{"formula": "ordered Mg₀.₂₅Zn₀.₇₅Se", "sg": "P4̄3m", "case": "conduction electrons", "xc": "PBEsol on HSE06 bands", "highest phonon energy ħω_max [meV]": 39}
{"formula": "AgCs₂F₄", "sg": "Cmce", "experiment": "saturation moment per atom = 0.1143 μB (K2NiF4-type layered perovskite, powder, 5 K, field-magnetization scan)", "xc": "BEEF-vdW", "magnetization M [μB/atom]": 0.14}
{"formula": "B19 PtMo", "experiment": "a = 4.475, b = 2.729, c = 4.914 Å (on the paper's own axes)", "xc": "LAK", "a [Å]": 4.521, "b lattice parameter [Å]": 2.760, "lattice constant c [Å]": 5.010}
{"formula": "ZnMo8O10", "sg": "Cc", "xc": "r2SCAN+U", "formation enthalpy [eV atom⁻¹]": -1.42}
{"formula": "NiFrP₃O₉", "sg": "R32", "xc": "r2SCAN+U shifted to the HSE06 gap", "E_onset (direct absorption, α = 1/μm) [eV]": 6.23, "calculated optical absorption onset relative to Eg [eV]": 0.02, "E_onset (direct absorption, α = 10/μm) [eV]": 7.28, "linear absorption coefficient (direct transitions, 589 nm) [per μm]": 0.00, "maximum theoretical PV efficiency for a 0.5-micrometer-thick absorber (direct absorption only) [%]": 0.0}
{"formula": "ThBa₃Se₅S₂", "sg": "Imm2", "case": "sulfur-site nitrogen, in the growth limit that most favours this defect", "xc": "r2SCAN+rVV10 with HSE06 band edges", "ΔEf(q = +1) with the Fermi energy at the VBM [eV]": 3.06, "ΔEf(q = 0) with the Fermi energy at the VBM [eV]": 3.20, "ΔEf(q = -1) with the Fermi energy at the VBM [eV]": 4.30}
{"formula": "MgBaF₄", "sg": "Cmc2₁", "xc": "r2SCAN+rVV10", "E_coh [eV atom⁻¹]": 5.33}
{"formula": "lithium niobate-type TiMgO₃", "case": "antisite magnesium on the titanium sublattice", "xc": "r2SCAN with HSE06 band edges", "0–0 transition energy for electron capture starting from charge state -1 [eV]": 3.63, "reorganization energy for electron capture by the q = -1 defect [eV]": 1.23, "⟨ħω⟩ (e⁻ capture, initial q = -1) [meV]": 62, "lower-bound Huang-Rhys factor for capture of an electron by the defect with charge -1": 19.9, "classical NMP barrier (e⁻ capture, initial charge state -1) [eV]": 1.17, "luminescence peak if a centre of charge -1 captures an electron radiatively [eV]": 2.40}
{"formula": "amorphous Al–W (75 at.% Al and 25 at.% W)", "xc": "r²SCAN", "remark": "a learned potential made the glass; some cells are partly ordered; this method failed its lab check", "κ_tot at 600 K [W/mK]": 6.18}
{"formula": "TlInCd2F4Cl2", "sg": "I4mm", "case": "at 1 GPa", "xc": "GGA-PBEsol", "lowest Γ-point phonon frequency excluding acoustic modes (imaginary reported as negative) [cm-1]": 44.64, "mean clamped-ion dielectric constant": 3.838, "n∞ (orientational average)": 1.959}
{"formula": "Li₃P₇", "sg": "P2₁2₁2₁", "case": "holes", "xc": "HSE06+SOC", "Seebeck coefficient at 900 K and a carrier concentration of 1e+18 cm⁻³ [uV/K]": 694, "Seebeck coefficient at 900 K and a carrier concentration of 1e+19 cm⁻³ [uV/K]": 495, "Seebeck coefficient at 900 K and a carrier concentration of 1e+20 cm⁻³ [uV/K]": 298, "Seebeck coefficient at 900 K and a carrier concentration of 1e+21 cm⁻³ [uV/K]": 112}
{"formula": "Fe3CoRh12", "sg": "P4/mmm", "xc": "r2SCAN+SOC", "spin part of the magnetisation [T]": 0.44}
{"formula": "Zn₂Cu₄Ca₃", "sg": "C2/m", "xc": "r²SCAN", "Cu 3d PDOS per atom integrated over occupied states": 9.9, "DOS-weighted average of E − EF over occupied Cu 3d states [eV]": -3.03, "Zn 3d PDOS per atom integrated over occupied states": 10, "DOS-weighted average of E − EF over occupied Zn 3d states [eV]": -7.43}
{"formula": "Bi₆HfO₁₆P₂", "sg": "C2", "case": "hafnium interstitial", "xc": "DD-RSH-CAM", "remark": "further charges may be stable", "(+5/+4) charge transition level above the VBM [eV]": 1.17, "(+5/+4) charge transition level below the CBM [eV]": 3.80, "(+4/+2) charge transition level above the VBM [eV]": 2.59, "(+4/+2) charge transition level below the CBM [eV]": 2.38, "(+2/+1) charge transition level above the VBM [eV]": 4.38, "(+2/+1) charge transition level below the CBM [eV]": 0.60}
{"formula": "AlFeRh₂", "sg": "P4/mmm", "xc": "r²SCAN", "saturation magnetic polarisation Js [T]": 0.98, "DOS spin polarization at EF [%]": -43}
{"formula": "C₂₆H₂₈Cl₂CuN₄O₈", "sg": "P1̄", "xc": "r2SCAN+rVV10", "first-neighbor distance r(H–O) [Å]": 1.02, "first-neighbor distance r(H–C) [Å]": 1.08, "first-neighbor distance r(C–O) [Å]": 1.22, "first-neighbor distance r(N–C) [Å]": 1.33, "first-neighbor distance r(Cu–O) [Å]": 1.96, "first-neighbor distance r(Cu–Cl) [Å]": 2.28}